Li₃TaO₄ (space group P2/c), P atom occupying an O lattice site (5-fold site), 1 of 16 replaced / PBEsol / ΔE_sub 7.43 eV
OsO4 (space group I-42m) / SCAN+rVV10 / V/N 14.9 Å³ per atom [measured: OsO4 (C2): volume 16.43 Å³/atom (diffraction)]
(001)-oriented UTcC₂ surface (space group Pnma), 5.5 Å thick / HSE06 / density of states within about 0.2 eV of the Fermi energy 0.538 states/eV per atom
Heusler GdCu₂In / r2SCAN / magnetic moment 0.00 Bohr magnetons per atom
MgCdCr₄O₈ (space group F-43m) / r2SCAN+U / magnetic moment 0.00 Bohr magnetons per atom
CoPt(001)/WO₃(001) / r2SCAN+rVV10 / shortest nearest-neighbour distance across the interface 2.03 Å / interface dipole potential step ΔV -1.42 eV
Sc3Mn7B2 (space group R-3m) / r2SCAN / Mn–B nearest-neighbor distance 2.10 Å / first-neighbor distance r(Mn–Mn) 2.55 Å / Sc–B nearest-neighbor distance 2.99 Å / Sc–Mn nearest-neighbor distance 2.99 Å
SrZnOS (space group P63mc), at 300 K / r2SCAN / lattice thermal conductivity along the a axis within a single 100 nm grain 4.3 W/m-K / intragrain lattice thermal conductivity along b for a grain size of 100 nm 4.3 W/m-K / intragrain lattice thermal conductivity along c for a grain size of 100 nm 2.8 W/m-K
(10-11)-oriented Ca₂PdAl₃ surface (space group P6₃/mmc), a half-occupied layer of Pd termination above Al / r2SCAN / surface energy σ 1.09 J/m²
YScB₄ (space group P6/mmm), neutral C interstitial, supercell of 24 atoms / HSE06 / density of states within about 0.4 eV of the Fermi energy 0.223 states/eV per atom
YAuSn (space group P63mc) / r2SCAN / average phonon frequency of the Y atoms 137 1/cm / average phonon frequency of the Au atoms 78 1/cm / average phonon frequency of the Sn atoms 130 1/cm
Sr2PdPt4Sn3 (space group P-4m2) / r2SCAN / D(E_F) with spin-orbit interaction 0.50 per eV per atom
Cu₂FeSbO₆ (space group P1) / r2SCAN+U / elastic constant C44 64.1 GPa / elastic constant C55 76.9 GPa / elastic constant C66 65.4 GPa / elastic constant C14 -17.2 GPa / elastic constant C15 4.5 GPa / elastic constant C16 7.8 GPa
(011)-oriented SrGa₂S₄ surface (space group Cccm), 2 S termination above Ga, from the bulk band edges / r2SCAN / surface ionisation energy 6.67 eV
jokokuite (MnSO₄·5H₂O) / r2SCAN+U+rVV10 / avg. Bader vol. (Mn) 10.0 Å3 / avg. Bader vol. (H) 1.8 Å3 / avg. Bader vol. (S) 3.6 Å3 / avg. Bader vol. (O) 16.8 Å3
Ca3Cr2O8 (space group C2/c) / PBEsol / V/N 12.3 Å³ per atom